Simulation summary

[r2SCAN] La4Mg5Co2 (P2/m): ρλ figure of merit along the worst transport axis = 25.2 ×10⁻¹⁶ Ω m²
[r2SCAN+rVV10] OF2 (Pnma, No. 62): nearest-neighbour bond length d(O–F) = 1.40 angstrom
[r2SCAN+D3(BJ)] C5H3I2N (Fmm2, No. 42), at 2 GPa: CBM effective mass = 0.75 m_0
[r2SCAN+U] Mn3(P2O7)2 (P1, No. 1): hull distance = 51 meV per atom, density ρ = 2.90 g/cm^3
[PBEsol] ScBi3Se6 (P2_1/m, No. 11): bulk modulus = 41 GPa
[HSE06] amorphous Al2SiO5, C on Si's site, mean over sites (remark: this method missed its lab check; a learned potential made the glass; HSE06 spreads holes too much in silica; only 2 of 6 sites gave a value): unrelaxed charge transition level from E_VBM, +1 → 0 in the +1 geometry = 2.91 eV, EC − Et, vertical transition +1 → 0 = 2.82 eV
[HSE06] CaMgO2 (P4/nmm, No. 129): calculated smallest valence-to-conduction band gap at the same k-point = 4.622 eV
[r2SCAN+rVV10] InGa4Sb5 (R3m): in-plane (ab) electron effective mass = 0.022 m_0, effective electron mass in the c direction = 0.032 m_0
[r2SCAN+U] K2Fe(AsO4)2 (P-3, No. 147): electric field gradient (EFG) Vzz at potassium nuclei = -1.86 ×10²¹ V/m², EFG asymmetry (K) = 0.45, magnitude of the K quadrupole coupling constant = 2.72 MHz, highest zero-field quadrupole resonance frequency of the K nuclei = 1.41 MHz, electric field gradient (EFG) Vzz at iron nuclei = -1.47 ×10²¹ V/m², EFG asymmetry (Fe) = 0.60
[r2SCAN+rVV10] CsMnSe2 (C2/c): elastic tensor component C11 = 26.6 GPa, elastic tensor component C12 = 11.2 GPa, elastic tensor component C13 = 11.8 GPa, elastic tensor component C22 = 22.5 GPa, elastic tensor component C23 = 7.1 GPa, elastic tensor component C33 = 38.8 GPa
[r2SCAN+rVV10] Ti(N3)Cl3 (P-1, No. 2): elastic tensor component C45 = -2.7 GPa, elastic tensor component C46 = -1.6 GPa, elastic tensor component C56 = -0.8 GPa
[r2SCAN+rVV10] CsInNpSe3 (P21/m): plasma energy ħω_p = 1.62 eV, RMS Fermi velocity = 3.57 ×10⁵ m/s, bulk resistivity × electron mean free path = 75.2 ×10⁻¹⁶ Ω m², min. plasma freq. = 0.15 eV, highest plasma frequency ωp in any direction = 2.75 eV, ρ0λ along the best axis = 26.6 ×10⁻¹⁶ Ω m²
[r2SCAN+rVV10] P-3m1 MgI2(01-11) on P-4m2 AlGaAs2(100) [zincblende (110)]: ideal work of separation (W_sep) = 0.404 J/m², minimum distance across the interface d_min = 2.65 angstrom, interface dipole (ID) = -0.281 eV
[r2SCAN] Cd2LaNi (Cmcm, No. 63): density ρ = 8.093 g/cm^3, mean distance to the closest neighbouring atom = 2.701 angstrom, lattice parameter a = 4.365 angstrom, b = 9.818 angstrom, cell parameter along the c axis = 8.090 angstrom, mean distance between the cadmium site and the 12 closest atoms = 3.132 angstrom; vs lab value: a = 4.272, b = 9.948, c = 8.165 Å (X-ray powder and single-crystal diffraction, on the paper's own axes)
[r2SCAN+rVV10] C3H8AgN5O2 (P2_1, No. 4): hull distance = 240 meV per atom, atomization energy per atom = 4.18 eV atom⁻¹, density ρ = 2.35 g/cm^3
[PBEsol+DMFT] 2H-NbSe2 (P63/mmc): max. long-lived d moment (PM state) = 0.282 μB, max. d-shell μ_inst = 1.713 μB, mass enhancement m*/m = 1.207